When NiSb2O4 (P42/mbc) is calculated with r2SCAN meta-GGA, the mean atomic volume is 15.0 A^3/atom. As measured, it has a volume of 14.79 Å³/atom (diffraction). When tetragonal Cs2PdH2 (I4/mmm) is calculated with PET-OMat-S (machine-learned potential), the mean atomic volume is 28.3 A^3/atom. We ran r2SCAN+SOC on orthorhombic ZrIrSi (Pnma) and found that its mean atomic volume is 16.0 A^3/atom. We ran r2SCAN meta-GGA on Zr2IrRu3 (R-3m) (-0.75% biaxial strain in the (0001) plane) and found that its mean atomic volume is 16.4 A^3/atom.